Computed values

Calculations on CaCoF₄ [I4₁/a] (double counting: following, kelvin: 600) with PBEsol+DMFT at 600 K, paramagnetic yield an E_g (DMFT, paramagnetic) of 7.7 eV, a maximum persistent local moment μ_loc (one Cartesian component, paramagnetic DMFT) of 2.9 μ_B and a maximum DMFT instantaneous local moment √⟨m_z²⟩ of 2.95 μ_B.
Calculations on InHI₂ [Immm] with a symmetry test for piezoelectricity yield an unsigned longitudinal piezoelectric modulus d in the c direction of 0.0 pC/N, a max. k_t² of 0.0 %, a maximum longitudinal piezoelectric coefficient d_33 of 0.0 pC/N, a highest longitudinal piezoelectric stress constant of 0.00 C m⁻², a highest e31,f of a substrate-clamped film of 0.00 C m⁻² and a maximum piezoelectric voltage constant g_33 of 0 mV m/N.
Calculations on ScGaAlN3 [I4mm] (+4.5% shear strain between [110] and [001]) with PBEsol yield a lowest Γ-point phonon frequency excluding acoustic modes (imaginary reported as negative) of 135.9 cm^-1, an isotropic average of the lattice thermal conductivity tensor at 300 K of 4.951 W/(m·K), a κ_L (⊥ c, 300 K) of 5.734 W/(m·K), a phonon thermal conductivity along the c-axis at 300 K of 3.383 W/(m·K) and an average lattice thermal conductivity of the isotopically pure crystal at 300 K of 4.957 W/(m·K).
Experimentally, RuAl (Pm-3m) has a volume of 13.39 Å³/atom (diffraction). Calculations on ruthenium aluminide (RuAl) [P3m1] with optB86b-vdW yield a volume per atom of 14.3 Å³ per atom.
Calculations on BiCdO₂I [Cmcm] with r2SCAN+D4 yield an effective mass of electrons of 0.53 m₀.
With HSE06, we obtain for BaPtHI [R3m] a total magnetic moment per atom of 0.00 μB per atom.
With PBEsol, we obtain for lithium antimonide (Li₃Sb) [Fm3̄m] ((001) in-plane biaxial strain of +0.8%) a lowest Γ-point phonon frequency excluding acoustic modes (imaginary reported as negative) of 169.2 cm^-1.
With LDA, we obtain for HgMgS₂ [R3m] a theoretical minimum direct band gap of 0.622 eV.
Calculations on Li₁₀Cu₂BN₅ [R3̄m] (compare: mixture) with RPBE against the same mixture yield an energy above the competing-phase mixture (RPBE) of 47 meV per atom.
With r2SCAN, we obtain for β-Y₂NCl₃ [C2/m] a mass density of 3.59 g/cm^3, a ΔE vs. competing phases of -26 meV per atom and a crystal binding energy relative to isolated atoms of 5.28 eV atom⁻¹.
Calculations on zinc-blende cobalt(II) selenide with r2SCAN+rVV10 yield a theoretical bandgap energy of 0.83 eV.
As measured, unstrained MgAg3 (Pm-3m) has a volume of 17.34 Å³/atom (diffraction). With PBEsol, we obtain for L12 MgAg3 [Pm-3m] (-0.8% biaxial strain in the (001) plane) a volume per atom of 16.9 Å³ per atom.
With PBEsol, we obtain for TiMoRe [P3̄m1] a theoretical bandgap energy of 0.00 eV.
Calculations on Zr₆NiSn₂ [P6̄2m] (nonmagnetic calculation) with r2SCAN yield a mass density of 7.23 g/cm^3, a crystal binding energy relative to isolated atoms of 5.52 eV atom⁻¹ and a total density of states (TDOS) at E_F of 0.82 per eV per atom.
Calculations on Heusler TiPd₂Sn [Fm3̄m] with r2SCAN yield an electronic density of states near the Fermi level (within about 0.2 eV) of 0.582 states/eV per atom and an average electron speed at the Fermi level of 3.720 10⁵ m/s.
Calculations on Hf₃Rh₄Hg₂ [I4/mmm] with r2SCAN+rVV10 yield a formation energy per atom of -0.69 eV atom⁻¹.
With r2SCAN+U, we obtain for K3CoO4 [C2/m] a mass density of 2.89 g/cm^3 and a ΔE vs. competing phases of 65 meV per atom.
With HSE06@PBE, we obtain for GaBPSb [P3m1] (at 3 GPa) a theoretical minimum direct band gap of 1.657 eV.
With r2SCAN, we obtain for LiCuS₄ [P2₁/c] a volume per atom of 16.9 Å³ per atom.
With r2SCAN, we obtain for TaZn2 [P63/mmc] a mass density of 11.86 g/cm^3, a ΔE vs. competing phases of -33 meV per atom, a crystal binding energy relative to isolated atoms of 3.79 eV atom⁻¹ and a total density of states (TDOS) at E_F of 0.32 per eV per atom.
In experiments on HfB2 (P6/mmm), the volume is 9.90 Å³/atom (diffraction). With r2SCAN, we obtain for AlB2-type hafnium diboride a volume per atom of 9.9 Å³ per atom.
With r2SCAN, we obtain for Rb₆(TeO₃)TeF₂ [P3m1] a theoretical bandgap energy of 2.48 eV.
Measurements on YbIr2 (Fd-3m) find a volume of 17.42 Å³/atom (diffraction). Calculations on cubic Laves phase YbIr₂ with PBE yield a volume per atom of 17.9 Å³ per atom.
Calculations on the compound ScCo (B₂) with cobalt richness equal to 0 with PBE (five facets) yield a {100} area fraction of 81.0 %, an average work function of 3.32 eV and a surface stress (mean) of 0.171 N/m.
With vdW-DF-cx, we obtain for zinc silicon nitride (ZnSiN₂) [P3m1] an effective mass of electrons of 0.23 m₀.
Calculations on Zn₄Te₃Se [P4̄3m] with LDA (remark: doubtful) yield a mean electronic dielectric constant ε_∞ of 8.963 and a mean long-wavelength refractive index of 2.994.
Calculations on Cs₂NbSCl₅ [I4mm] with GW (G₀W₀@r2SCAN) yield a theoretical bandgap energy of 4.05 eV.
With r2SCAN, we obtain for Co₂NiBe₂ [I4/mmm] a maximum local magnetic moment of 1.64 μ_B, a J_s of 0.73 T, a Fermi-level spin polarization magnitude of 52 % and an energetic preference for ferromagnetism over the lowest-lying alternative ordering of 9 meV per magnetic atom.
Calculations on CsTlPo₂ [I4/mcm] with r2SCAN+rVV10 yield a volume per atom of 41.5 Å³ per atom.
With PBE, we obtain for Cl–Si(O)–NH–Si–CH₃ dimers under +1% strain a ΔE(strain + steric) of 0.87 eV per dimer.
With PBEsol, we obtain for discandium carbide (Sc₂C) [R3̄m] (at the lattice parameters of Y₂C) an electronic density of states near the Fermi level (within about 0.2 eV) of 1.270 states/eV per atom, an average electron speed at the Fermi level of 1.917 10⁵ m/s, a ħω_p (directional average) of 2.696 eV, an intraband plasma frequency ω_p (E ∥ ab) of 3.223 eV, a Drude plasma frequency for light polarized along c of 1.009 eV and an orientationally averaged ρλ figure of merit of 15.77 10⁻¹⁶ Ω m².
Calculations on NaZn₂ScS₄ [Pmn2₁] with HSE06 yield a theoretical bandgap energy of 3.69 eV.